First-principles data

* Y2MgO [R-3m, No. 166]: DFT (PBEsol) V/N 20.9 Å³/atom
* Pd3S2 [C2/c]: r2SCAN meta-GGA distance between the nearest palladium and sulfur atoms 2.33 Å
* Ti2Au6In [C2/m, No. 12]: r2SCAN meta-GGA N(EF) 0.37 per eV per atom
* Na2Pb2USe6 [C2/m, No. 12]: r²SCAN+rVV10 average Na Bader charge 0.86 e, average Pb Bader charge 0.96 e, average U Bader charge 1.99 e, average Se Bader charge -0.94 e
* PdV [Pm-3m]: optB88-vdW+SOC average DOS within approximately ±0.2 eV of the Fermi level 1.501 states/eV per atom, maximum site-projected spin moment 1.789 μB, largest magnitude of the atomic orbital moment μL 0.006 μB
* BaCu2GeSeS3 [P1, No. 1]: r²SCAN + SOC (remark: The undoped crystal's own electrons and holes change the coefficient by 10 μV/K or more up to 10¹⁸ per cm³ at 900 K, and the second set's often at heavier doping and lower temperature too. Those values hang on the gap, and on giving electrons and holes the same relaxation time. r2SCAN usually makes a gap too narrow. HSE06 gives these bands a gap of 1.60 eV) σ/τ at zero doping and T = 600 K 0.0014 ×10¹⁸ per Ω m s, σ/τ at zero doping and T = 900 K 0.033 ×10¹⁸ per Ω m s
* TiSTe [P3m1, No. 156], +2.4% (0001) biaxial strain: r2SCAN meta-GGA average DOS within approximately ±0.2 eV of the Fermi level 0.381 states/eV per atom
* CaGdCuSeS2 [Cmcm]: r2SCAN meta-GGA electron effective mass m* 0.83 m_0
* RuPS [P21/c], at 600 K: r2SCAN meta-GGA a-axis phonon thermal conductivity κph 18 W/m-K, LTC along the b-axis 17 W/m-K, κ_lat (c axis) 19 W/m-K
* Li2Sr4Cd3P6 [Cmcm, No. 63]: r2SCAN meta-GGA energy above hull (E_hull) 0.0 meV atom⁻¹, cohesive energy 3.23 eV per atom, volumetric mass density 4.32 g/cm3
* Sc2B3C [Imm2, No. 44]: r2SCAN meta-GGA calculated band gap Eg 0.00 eV
* Ba2Cu3Al5 [Ibam, No. 72]: r2SCAN meta-GGA N(EF) 0.54 per eV per atom
* CaAg4Sb2 [R-3m, No. 166]: r2SCAN meta-GGA G 14.7 GPa, E 40.7 GPa, Poisson's ratio (μ) 0.39, volumetric mass density 7.58 g/cm3, hydrostatic bulk modulus 57.5 GPa, universal anisotropy factor AU 13
* monoclinic tungstia [P2_1/c, No. 14]: r2SCAN meta-GGA V/N 13.5 Å³/atom; vs observed: volume = 13.22 Å³/atom (diffraction)
* Li4NiMn3(PO4)4 [Pm, No. 6]: HSE06 hybrid DFT maximum absolute site-projected moment within Mn spheres 4.24 μB, maximum absolute site-projected moment within Ni spheres 1.74 μB
* ScWN3 [P2_1/m, No. 11], Sc antisite on the W site: HSE06 hybrid DFT (remark: further charges may be stable) transition level ε(1-/3-) measured from the VBM 1.73 eV, transition level ε(1-/3-) measured down from the CBM 0.85 eV
* Ca3HfZr2N6 [C2/m, No. 12], T = 300 K: r2SCAN meta-GGA 100 × F_cubic/F_harmonic at classical thermal displacements 11, four-phonon share of heat-carrying phonon scattering in per cent 10, wave-like tunneling share of κL in percent 6
* Mg2MnNpO8 [Cmmm, No. 65]: r²SCAN shifted to the HSE06 gap n (E ∥ a, λ = 589 nm) 2.58, nb(589 nm) 2.20, refractive index for 589 nm light polarised parallel to the c-axis 3.35
* MgCdS2 [P-4m2]: r2SCAN meta-GGA (remark: signs depend on the cell's orientation) ionic contribution to the electro-optic coefficient r51 0.54 pm/V, ionic contribution to the electro-optic coefficient r13 0.39 pm/V
* Rb3Cu2MgCl9 [P-3m1, No. 164]: r²SCAN shifted to the HSE06 gap n⊥c (λ = 589 nm) 0.69, refractive index for 589 nm light polarised parallel to the c-axis 1.16
* wurtzite aluminium nitride, Mg dopant on an Al site: r²SCAN with HSE06 band edges (remark: further charges may be stable) transition level ε(0/1-) measured from the VBM 1.00 eV, transition level ε(0/1-) measured down from the CBM 4.60 eV; vs observed: AlN (P63mc): defect level above the valence band = 630 meV, or 0.63 eV (for Mg, acceptor, activation energy), defect level above the valence band = 630 meV (for Mg, acceptor)
* MgRu2Al3 [P4/mmm, No. 123]: r2SCAN meta-GGA CIE 1976 lightness 75, a* (CIELAB colour) -2, b* value 2, CIE 1976 a,b chroma 3
* EuZnSi [P6_3/mmc, No. 194]: r2SCAN meta-GGA Eu 5d electron count per atom (filled states) 1.8, occupied Eu 5d band centre relative to EF -2.83 eV, Eu 4f electron count per atom (filled states) 6.8, occupied Eu 4f band centre relative to EF -0.31 eV, Zn 3d electron count per atom (filled states) 9.9, occupied Zn 3d band centre relative to EF -7.50 eV
* PdCrTe2 [P-3m1, No. 164]: r2SCAN meta-GGA V/N 22.1 Å³/atom